DFT results

* Be4Te3Se (#215): DFT (PBEsol) mean coefficient of linear thermal expansion at T = 300 K 7.404 ×10⁻⁶ K⁻¹, mode-averaged Grüneisen parameter at T = 300 K 0.873, Cp (300 K) 164.16 J/(mol K), entropy at 298.15 K 202.40 J/(mol K)
* Na4Br3Cl (#221): DFT (PBEsol) mean coefficient of linear thermal expansion at T = 300 K 40.76 ×10⁻⁶ K⁻¹, mode-averaged Grüneisen parameter at T = 300 K 1.749, Cp (300 K) 206.08 J/(mol K), entropy at 298.15 K 332.40 J/(mol K)
* CsCl-type AgLi: DFT (PBEsol) mean coefficient of linear thermal expansion at T = 300 K 31.98 ×10⁻⁶ K⁻¹, mode-averaged Grüneisen parameter at T = 300 K 1.940, Cp (300 K) 47.40 J/(mol K), entropy at 298.15 K 67.46 J/(mol K)
* B1 zirconium carbide (ZrC), under 4 GPa pressure: DFT (PBEsol) mean coefficient of linear thermal expansion at T = 300 K 4.915 ×10⁻⁶ K⁻¹, mode-averaged Grüneisen parameter at T = 300 K 1.511, Cp (300 K) 37.46 J/(mol K), entropy at 298.15 K 32.12 J/(mol K) [measured: ZrC (Fm-3m) at ambient pressure: heat capacity 38 J/(mol K), standard entropy 33.32 J/(mol K) (298 K); ZrC (cubic, Fm-3m) at ambient pressure: linear thermal expansion coefficient 6.66 10⁻⁶/K]
* MgO (Fm-3m), at 4.5 GPa: DFT (PBEsol) mean coefficient of linear thermal expansion at T = 300 K 9.464 ×10⁻⁶ K⁻¹, mode-averaged Grüneisen parameter at T = 300 K 1.502, Cp (300 K) 37.00 J/(mol K), entropy at 298.15 K 26.40 J/(mol K) [measured: MgO (Fm-3m) at ambient pressure: linear thermal expansion coefficient 13.5 10⁻⁶/K (mean value), Grüneisen parameter 1.5 (293 K), heat capacity 38 J/(mol K) (293 K), standard entropy 6.4 cal/(mol K) (298 K, low-temperature heat capacity)]
* body-centered cubic tungsten (W): PET-OMAD-S (machine-learned potential) mean coefficient of linear thermal expansion at T = 300 K 5.193 ×10⁻⁶ K⁻¹, mode-averaged Grüneisen parameter at T = 300 K 1.824, Cp (300 K) 24.00 J/(mol K), entropy at 298.15 K 33.84 J/(mol K) [measured: linear thermal expansion coefficient 4.5 10⁻⁶/K (298 K, CRC Handbook value), Grüneisen parameter 1.62 (bcc, 298 K, from expansion, compressibility and heat capacity), heat capacity 24.3 J/(mol K) (bcc, 298.15 K), standard entropy 32.64 J/(mol K) (bcc, 298.15 K)]
* B2 RuTi: DFT (PBEsol) mean coefficient of linear thermal expansion at T = 300 K 6.347 ×10⁻⁶ K⁻¹, mode-averaged Grüneisen parameter at T = 300 K 1.660, Cp (300 K) 46.18 J/(mol K), entropy at 298.15 K 52.14 J/(mol K)
* magnesium silver antimonide (MgAgSb) (#216): PET-OMAD-S (machine-learned potential) mean coefficient of linear thermal expansion at T = 300 K 19.76 ×10⁻⁶ K⁻¹, mode-averaged Grüneisen parameter at T = 300 K 2.073, Cp (300 K) 74.76 J/(mol K), entropy at 298.15 K 121.59 J/(mol K) [measured: linear thermal expansion coefficient 21 10⁻⁶/K (300 to 693 K, high-temperature powder X-ray diffraction)]